Formula & Symmetry & Case & expt. & Method & Average volume per atom [Å^3/atom] \\
\hline
CaCd$_2$As$_2$ & #164 & - & volume = 23.99 Å³/atom (diffraction) & r²SCAN & 24.2 \\
RbMgPuSe$_3$ & #63 & - & - & r2SCAN+rVV10 & 30.4 \\
Co$_3$RuAg$_6$Cu$_6$ & #6 & uniaxial strain ε = +1% along [100] & - & PET-OMat-S (machine-learned potential) & 14.2 \\
Rb$_2$CdO$_2$ & #60 & - & - & r²SCAN & 21.2 \\
SrAu3 & R-3m & - & - & PET-OMat-S (machine-learned potential) & 24.7 \\
YHfPd4Al2 & P-6m2 & - & - & r²SCAN & 17.8 \\
YZn$_2$Ge & #123 & +0.8% (001) biaxial strain & - & AM05 & 18.3 \\
MgCd2Hg2Se5 & I-4m2 & - & - & GGA-PBEsol & 28.1 \\
TlAlF4 & P4/mmm & - & volume = 14.23 Å³/atom (diffraction) & r2SCAN+rVV10 & 13.7 \\
NiRu$_3$Rh$_2$ & #2 & - & - & r²SCAN & 13.1 \\
Nb$_6$Mo$_3$Ru & #11 & - & - & r²SCAN & 16.7 \\
CuTaPS$_5$ & #2 & - & - & r2SCAN+rVV10 & 21.1 \\
Mg$_3$HgTe$_4$ & #65 & - & - & SevenNet-l3i5 (machine-learned potential) & 27.7 \\
Mg30NiVO32 & P4/mmm & - & - & r2SCAN+U & 9.3 \\
open-framework elemental silicon (Si24) & #63 & - & Si (Fd-3m): volume = 20.02 Å³/atom (300 K, diffraction) & PET-OMAD-S (machine-learned potential) & 21.6 \\
CsLiNi$_{12}$Sb$_2$O$_{18}$ & #8 & - & - & r2SCAN+U & 11.6 \\
BaCaAuAs & #216 & - & - & GGA-PBEsol & 26.8 \\
LaLuNb$_2$O$_8$ & #8 & - & - & r²SCAN & 13.4 \\
V$_4$IrNi$_3$ & #166 & P = 1.5 GPa & - & GGA-PBEsol & 12.2 \\
HfIrGe$_2$ & #129 & - & - & HSE & 17.0 \\
hexagonal Co2GaTaS6 & P63/mmc, #194 & - & - & r2SCAN+rVV10 & 16.7 \\
Sc$_5$Ag$_4$Zn & #123 & uniaxial strain ε = -3% along [110] & - & r²SCAN & 19.4 \\
PbSnS2 & R-3m & - & - & r²SCAN & 25.6 \\
Rb$_6$Au$_4$BrCl & #139 & - & - & vdW-DF-C09 & 31.4 \\
YMg$_5$Rh & #63 & - & - & GGA-PBEsol & 21.4 \\
Zr$_2$TiSe$_6$ & #162 & - & - & vdW-DF3-opt2 & 23.8 \\
TiTaNb2Mo4 & R-3m & - & - & PET-MAD-S 1.6 (machine-learned potential) & 16.7 \\
In$_3$AlP$_4$ & #65 & - & - & SCAN+rVV10 & 19.4 \\
HfPSe & #71 & - & - & r²SCAN & 18.9 \\
Sc11Cu4In9 & Cmmm & - & - & r²SCAN & 20.5 \\
Li2InCrO4 & I-4m2 & - & - & r2SCAN+U & 9.8 \\
palladium diselenide & #205 & uniaxial strain ε = +1% along [010] & unstrained PdSe2 (Pbca): volume = 21.20 Å³/atom (diffraction) & TM & 19.7 \\